CaHg2TeO6 [R-3] was studied in r²SCAN, where its EFG V_zz (Ca) equals 0.35 ×10²¹ V/m², its calcium electric field gradient (EFG) asymmetry parameter equals 0.00, its Ca NQCC (absolute value) equals 0.348 MHz, its max. NQR freq. (Ca) equals 0.075 MHz and its tellurium electric field gradient (EFG) asymmetry parameter equals 0.00.
K4TlF5 [I4/m] was studied in r²SCAN, where its conduction-band effective mass parallel to the ab plane equals 1.2 m_e and its electron effective mass along the c axis equals 1.1 m_e.
BaMo2O6(SeO3) [P21] was studied in r²SCAN, where its magnetization M equals 0.00 μB/atom.
Within r²SCAN+rVV10, Tl2UPu2Se6 [C2/m] is found to have an E_hull of 30 meV atom⁻¹, a cohesion energy of 4.53 eV/atom and a mass density of 7.60 g/cm^3.
half-Heusler MnIrSb [F-43m] was studied in r²SCAN, where its ε_2^inter(0.5 eV) equals 21, its ε_2^inter(0.75 eV) equals 22, its ε_2^inter(1 eV) equals 14, its ε_2^inter(1.25 eV) equals 6.8, its ε_2^inter(1.5 eV) equals 5.5 and its ε_2^inter(2 eV) equals 13.
Within r²SCAN+U, ErCu(TeO3)2Br [P21/c] is found to have an average QTAIM atomic volume of Er of 12.3 Å3, an average QTAIM atomic volume of Cu of 10.8 Å3, an average QTAIM atomic volume of Te of 20.2 Å3, an average QTAIM atomic volume of Br of 37.0 Å3 and an average QTAIM atomic volume of O of 14.0 Å3.
InSc3SeTe5 [R3m] was studied in r²SCAN+D3(BJ), where its mass density equals 5.482 g/cm^3, its ⟨d_NN⟩ equals 2.852 Å, its cell length a equals 4.101 Å, its length of lattice vector c equals 60.32 Å and its average distance from the Sc site to its 6 nearest neighbors equals 2.908 Å.
Within HSE06, C20H40CuN6O6 [P-1] is found to have a computed bandgap of 3.62 eV.
The (10-10) surface of Zr3Pd2PtIn3 [P-62m] (ending in In over Pd) was studied in r²SCAN, where its work function equals 4.50 eV.
Within r²SCAN + spin-orbit coupling, CuCoZrS4 [Imma] (remark: The undoped crystal's own electrons and holes change the coefficient by 10 μV/K or more up to 10¹⁸ per cm³ at 300 K, up to 10²⁰ at 600 K and up to 10²⁰ at 900 K, and the second set's often at heavier doping and lower temperature too. Those values, of which some even have their sign reversed, hang on the gap, and on giving electrons and holes the same relaxation time. r2SCAN usually makes a gap too narrow) is found to have an intrinsic Seebeck coefficient along the a axis at 300 K of 91 μV/K, an intrinsic Seebeck coefficient along the a axis at 600 K of 34 μV/K, an intrinsic Seebeck coefficient along the a axis at 900 K of 10 μV/K, a b-axis Seebeck coefficient α_b (undoped, T = 300 K) of -154 μV/K, a b-axis Seebeck coefficient α_b (undoped, T = 600 K) of -83 μV/K and a b-axis Seebeck coefficient α_b (undoped, T = 900 K) of -73 μV/K.
Ba2RhZn3Ge4 [P-4m2] was studied in r²SCAN, where its D(E_F) equals 0.59 per eV per atom.
Within r²SCAN with HSE06 band edges, a v_O center in BaV8O21 [P-1] (2i site at (0.32, 0.69, 0.74), under the growth conditions most favorable for the defect) (remark: further charges may be stable) is found to have a formation energy (charge +2, Fermi level at VBM) of -3.54 eV, a formation energy (charge +1, Fermi level at VBM) of -1.32 eV and a formation energy (charge 0, Fermi level at VBM) of 1.05 eV.
Ba3Y2P4 [C2/m] was studied in r²SCAN, where its mass density equals 4.37 g/cm^3, its ΔE vs. competing phases equals 93 meV atom⁻¹, its cohesion energy equals 4.53 eV/atom and its total DOS at the Fermi energy equals 0.04 per eV per atom.
Cu3AsP [I4mm] was studied in r²SCAN+rVV10, where its enthalpy of formation equals 0.04 eV/atom.
MoRh2Pt [Ama2] was studied in r²SCAN, where its average QTAIM atomic volume of Mo equals 12.4 Å3, its average QTAIM atomic volume of Rh equals 14.4 Å3 and its average QTAIM atomic volume of Pt equals 16.4 Å3.
Within r²SCAN+rVV10, EuAl2Se4 [Cccm] is found to have a volume per atom of 25.9 Å³ per atom.
Within r²SCAN, NiZn13 [C2/m] is found to have an elastic stiffness constant C44 of 47.7 GPa, an elastic stiffness constant C55 of 32.4 GPa, an elastic stiffness constant C66 of 60.5 GPa, an elastic stiffness constant C15 of -5.7 GPa, an elastic stiffness constant C25 of 1.6 GPa and an elastic stiffness constant C35 of 17.3 GPa.
Within r²SCAN+U+rVV10, CsCaCo2Cl8 [P-1] is found to have an average electron effective mass of 26.00 m_e.
Within r²SCAN+U, RbVP2O7 (rubidium vanadium(III) diphosphate) [P21/c] is found to have an average electron effective mass of 9.00 m_e.
Within r²SCAN, HfTiAl [P-3m1] is found to have a largest local moment of 1.29 μB, a μ_0M of 0.17 T, a magnitude of the spin polarisation of the Fermi-level density of states of 4 % and an energy advantage of parallel spin alignment over the best alternative arrangement of 33 meV per magnetic atom.
In the lab, unstrained Fe (Im-3m) shows a band gap of 0 eV (a metal, no gap). hcp iron [P63/mmc] ([11-20]–[1-100] shear strain: +2.4%) was studied in PBEsol, where its computed bandgap equals 0.00 eV.
Within HSE06, Y5GaS9 [P-1] is found to have a computed E_g (direct) of 2.85 eV and a bandgap calculated with spin–orbit coupling (SOC) of 2.81 eV.
Within r²SCAN+rVV10, rock-salt KH(100) grown on rhombohedral InGaZnO4(11-20) is found to have an ideal work of separation of 1.08 J m⁻², a minimum distance across the interface d_min of 1.69 Å and an interface dipole barrier of -2.36 eV.
Within r²SCAN, Sc16PtCu32Ga15 [Im-3m] is found to have an enthalpy of formation of -0.41 eV/atom.